formula, symmetry, system, method, result, measured
CsTlTe3, Imm2, -, r²SCAN+rVV10, energy above competing phases 46 meV/atom, -
copper disulfide, Pnnm, -, PBEsol, bulk modulus 95 GPa, "CuS2 (Pa-3): bulk modulus = 98.8 GPa (powder, X-ray diffraction to 7 GPa)"
NaCaBi, Pnma, -, PBE, formation energy -0.68 eV per atom, -
CaTi2N3, P-3m1, -, "phonons alone in r²SCAN, at 300 K", mean free path of electrons at 300 K in r2SCAN 2.4 nm, -
MgZn2S3, P3m1, -, PBEsol, density 3.428 g/cm³; mean distance to the nearest neighbour 2.337 Å; lattice constant a 3.850 Å; lattice constant c 9.479 Å; mean distance from the Mg site to its 4 nearest neighbours 2.409 Å, -
Ti3Cd2C2, R-3m, -, r²SCAN, density 6.48 g/cm³; energy above competing phases -51 meV/atom; cohesive energy 5.19 eV/atom; states at Fermi level 0.32 per eV per atom, -
Hf2Zr3N5, R3m, -, r²SCAN, volume 11.9 Å³ per atom, -
fluorite-type PtSn2, Fm-3m, -, PBEsol, density of states within about 0.2 eV of the Fermi level 0.347 states/eV per atom; mean Fermi velocity 8.809 10⁵ m/s; shear modulus (Hill average) 27.09 GPa; Young's modulus (Hill average) 74.90 GPa; elastic constant C11 150.3 GPa; elastic constant C12 84.10 GPa, -
YBi2SbS6, Cm, "sheet, 2 layers", PET-OMat-S+D3(BJ) (machine-learned potential), cleavage energy 0.32 J/m², -
CuAl3, I4/mmm, -, PBEsol, volume 14.7 Å³ per atom, -
H6Si2O, P21, -, HSE06, computed band gap 6.41 eV, -
K2CaF4, I4/mmm, -, LDA, volume 17.1 Å³ per atom, -
LuScIr, Pnma, -, "r²SCAN, from the Fermi surface", mean plasma frequency 2.22 eV, -
Sn, I4/mmm, -, r²SCAN, density 5.26 g/cm³; energy above competing phases 83 meV/atom; cohesive energy 3.18 eV/atom; states at Fermi level 0.02 per eV per atom, "Sn (white, tetragonal, I41/amd): density = 7.31 g/cm³ (298 K); Sn (β, I41/amd): cohesive energy = 302.1 kJ/mol, or 3.131 eV per atom (atomisation enthalpy at 298 K)"
LaAsP4, P-1, -, r²SCAN, formation energy -0.67 eV per atom, -
KFe2S3, Cmcm, -, r²SCAN+rVV10, magnetic moment 0.00 μB per atom, -
ZrTiH2, Pmmm, "W dopant on a Ti site (WTi), site fraction 1/8", PBEsol, density of states within about 0.4 eV of the Fermi level 0.583 states/eV per atom, -
YRhB4, Cmmm, -, r²SCAN, volume 10.2 Å³ per atom, -
Nb3B4, Immm, -, "phonons alone in r²SCAN, at 300 K", mean free path of electrons at 300 K in r2SCAN 11.4 nm, -
NdIrPt2Be2, Cccm, -, r²SCAN+rVV10, highest plasma frequency of any direction 7.64 eV; difference between the highest and the lowest plasma frequency 4.44 eV, -
TlTaN2Br6, I-4m2, -, r²SCAN+rVV10, volume 28.2 Å³ per atom, -
CeMg5As4, P-3m1, -, r²SCAN, density 4.16 g/cm³; energy above competing phases 30 meV/atom; cohesive energy 3.32 eV/atom; states at Fermi level 0.27 per eV per atom, -
MgIrGa, Pnma, -, r²SCAN, volume 15.2 Å³ per atom, -
Li3AgGe, P-6m2, -, r²SCAN+rVV10, formation energy -0.14 eV per atom, -
Pb6Nb2S11, P-3, -, r²SCAN, volume 31.2 Å³ per atom, -
ZrMn6P4, P-6m2, -, PBE, largest atomic moment 1.74 μB; magnetisation 0.63 T; size of the spin polarisation at Fermi level 34 %; lead of parallel spins over the best other order 7 meV per magnetic atom, -
TiZnAl2, P4/mmm, -, linear response in r²SCAN, electron-phonon coupling λ 0.15, -
Li15Mg6Cu15Sb4, P-3m1, element: Li, r²SCAN, binding energy of the loosest Li atom 0.88 eV; voltage for the loosest Li atom 0.88 V; volume that the loosest Li atom takes up -7.3 Å³; change of the cell's net moment with one Li atom removed 0.00 μB, -
NaV2S4, C2/m, -, PBEsol, volume 17.9 Å³ per atom, -
FeOs, Pm-3m, -, r²SCAN, density 15.78 g/cm³; cohesive energy 6.26 eV/atom; states at Fermi level 0.757 per eV per atom, -
YPt4Al, P63mc, -, r²SCAN, density 14.66 g/cm³; energy above competing phases 79 meV/atom; cohesive energy 6.11 eV/atom; states at Fermi level 0.23 per eV per atom, -
"iron(II,III) oxide", I41/amd, transition: Curie, "r²SCAN+U fit to orders, Monte Carlo", Curie temperature by the fit to orders 315 K, "Fe3O4 (magnetite, Fd-3m): Curie temperature = 590 °C"